Simulation summary

- BeAl2SiN4 (space group I-42m, No. 121), p-type transport: HSE06 + SOC thermoelectric power (TEP) at 300 K with doping of 1e+18 per cubic centimetre 735 uV/K, thermoelectric power (TEP) at 300 K with doping of 1e+19 per cubic centimetre 537 uV/K, thermoelectric power (TEP) at 300 K with doping of 1e+20 per cubic centimetre 339 uV/K, thermoelectric power (TEP) at 300 K with doping of 1e+21 per cubic centimetre 152 uV/K
- La2Pt2Zn (space group Immm, No. 71): MS-B86bl computed band gap 0.00 eV
- monoclinic double perovskite Sr2YNbO6: HSEsol computed smallest direct band-gap energy E_g,dir 4.98 eV [lab value: band gap = 3.9 eV (powder, diffuse reflectance)]
- LiIBr2 (space group P63/mmc): DFT-r2SCAN unit-cell edge length a 4.224 Å, lattice parameter c 16.32 Å, ρ 3.867 g/cm³, average nearest-neighbour interatomic distance 2.742 Å, minimum first-shell distance around Br 2.726 Å, distance from bromine to the furthest atom in its first coordination sphere 2.790 Å
- InSn (space group P-3m1, No. 164), 4 + 4 superlattice: DFT (LDA) computed band gap 0.00 eV [lab value: InSn (phase not stated): band gap = 0 eV (a metal, no gap)]
- SrInSn (space group P63/mmc): DFT-r2SCAN volume 31.6 A^3/atom
- Sr3P6O6N8 (space group P-3, No. 147): DFT-r2SCAN conduction-band effective mass 0.76 m_e
- Hf6Ni7Ga16 (space group Fm-3m, No. 225): DFT-r2SCAN unscreened intraband plasma energy 2.74 eV, position of the lowest plasmon resonance 16.82 eV, α_s (opaque sample) 43 %, visible transmittance T_vis at a film thickness of 10 nm 18 %, mean imaginary part of the interband dielectric function from 800 to 2500 nm 34
- Co2Rh5Pt5 (space group C2/m, No. 12): DFT-r2SCAN (remark: metallic, and in good metals electrons carry most of the heat) B/G 2.17, longitudinal sound velocity 5.01 km/s, transverse speed of sound 2.68 km/s, v_m 2.99 km/s, characteristic Debye temperature Θ 368 K, κ_L,min 0.99 W m⁻¹ K⁻¹
- Cu8In (space group I4/mmm): DFT (LDA) computed band gap 0.00 eV
- TlBa2PuO6 (space group C2/m, No. 12): r2SCAN+U occupation n_6s per Tl atom 1.7, band center ε_6s − E_VBM of occupied Tl states -3.57 eV, occupation n_6p per Tl atom 0.7, band center ε_6p − E_VBM of occupied Tl states -3.15 eV, occupation n_5p per Ba atom 5.9, band center ε_5p − E_VBM of occupied Ba states -11.58 eV
- ZnTi5N6 (space group C2/m, No. 12): DFT-r2SCAN visible transmittance T_vis at a film thickness of 10 nm 68 %, hyperbolic window width 0.00 eV, mean imaginary part of the interband dielectric function from 800 to 2500 nm 25
- MgO (space group Fm-3m), B on Mg's site next to a vacancy of O: PBE0 (remark: B_Mg–v_O can rearrange into a lower defect) transition level ε(+2/+3) measured from the VBM 3.11 eV, transition level ε(+1/+2) measured from the VBM 4.24 eV, transition level ε(0/+1) measured from the VBM 5.70 eV, transition level ε(−1/0) measured from the VBM 6.14 eV
- BiCoO(AsO4) (space group P-1, No. 2), at 600 K: r2SCAN+U heat-carrier mean free path (median) 17 nm, median v_g (heat carriers) 2.2 km/s, median τ of heat-carrying phonons 6.5 ps
- zinc-blende BAs (space group F-43m, No. 216), interstitial Ni diffusion, q = 0: DFT-r2SCAN migration barrier for 3D percolation 1.08 eV
- BaY2CuO5 (space group Pnma): r2SCAN+D4 computed smallest direct band-gap energy E_g,dir 1.61 eV
- NaZr2AsTe2 (space group R-3m, No. 166): PBEsol + SOC resistivity at 300 K with current parallel to a 58 μΩ·cm, c-axis resistivity at 300 K 550 μΩ·cm
- TlPbYCl6 (space group P-31c, No. 163): r2SCAN shifted to the HSE06 gap + SOC photon energy hν at the 1 per micron onset of direct absorption 4.22 eV, computed E_onset − E_g 0.03 eV, photon energy hν at the 10 per micron onset of direct absorption 4.51 eV, linear absorption coefficient (direct transitions, 589 nm) 0.00 per μm, ideal PCE at 0.5 μm absorber thickness (direct transitions only) 0.0 %
- Mg2CdZnSe4 (space group Cm, No. 8), (010) facet, 10.4 Å film: mBEEF (remark: doubtful: it includes the strain energy of another functional's geometry) γ_surf 0.37 J m-2
- RbCr3Se3 (space group P63/m): DFT-r2SCAN volume 24.4 A^3/atom
- BaUO2(PO4)F (space group P21/c, No. 14), at 300 K: DFT-r2SCAN heat-carrier mean free path (median) 6.1 nm, median v_g (heat carriers) 1.7 km/s, median τ of heat-carrying phonons 3.4 ps
- Cs3RbPb5Po(CO3)4F4 (space group R3m, No. 160): DFT-r2SCAN volume 19.3 A^3/atom
- WMoTeSeS2 (space group P3m1, No. 156), at 300 K: r2SCAN+rVV10 heat-carrier mean free path (median) 180 nm, median v_g (heat carriers) 2.7 km/s, median τ of heat-carrying phonons 41 ps
- fibrous red P (space group P-1, No. 2), H interstitial defect, in the growth that favours it most: r2SCAN+rVV10 with HSE06 band edges formation energy with the Fermi level at midgap 1.20 eV
- W2Ru3Al (space group P4/mmm), on the lattice of Ti2Ru3Al: DFT-r2SCAN DOS near E_F (about ±0.2 eV) 0.997 states/eV per atom, isotropically averaged Drude plasma energy 5.273 eV, ω_p (basal plane) 6.064 eV, Drude ħω_p (c-axis component) 3.139 eV, direction-averaged resistivity scaling figure of merit (ρ_0λ) 8.020 10⁻¹⁶ Ω m², resistivity–mean free path product in the basal plane 6.426 10⁻¹⁶ Ω m²
- NdIrIn2 (space group Cmcm, No. 63): DFT-r2SCAN formation enthalpy -0.66 eV per atom
- NaBaScCl6 (space group P-31c): r2SCAN+rVV10 m_e* in the ab plane 19 m_e, electron effective mass along the c axis 18 m_e
- ScHfSn (space group P4/nmm, No. 129), (100) facet, 6.3 Å film: DFT-PBEsol work function Φ 3.67 eV
- V3Co20B6 (space group Fm-3m): DFT-r2SCAN (remark: metallic, and in good metals electrons carry most of the heat) B/G 2.06, longitudinal sound velocity 6.90 km/s, transverse speed of sound 3.75 km/s, v_m 4.18 km/s, characteristic Debye temperature Θ 585 K, κ_L,min 1.8 W m⁻¹ K⁻¹
- Ba2P7Br (space group P21/m, No. 11): r2SCAN+rVV10 bromine electric field gradient (V_zz) -3.82 ×10²¹ V/m², quadrupole asymmetry parameter for bromine 0.55, magnitude of e²qQ/h at the Br site 28.5 MHz, highest NQR transition frequency for Br 14.9 MHz
- C18H8S6 (space group P21/c, No. 14): r2SCAN+rVV10 shifted to the HSE06 gap refractive index at 589 nm for light polarized at 24° to a 2.38, refractive index along the b axis at 589 nm 3.81, n(589 nm) at 32° from c 4.00
- Sn3Bi (space group Fm-3m, No. 225): r2SCAN+rVV10 L* value 92, a* value 1, CIE 1976 b* coordinate -3, CIE 1976 a,b chroma 4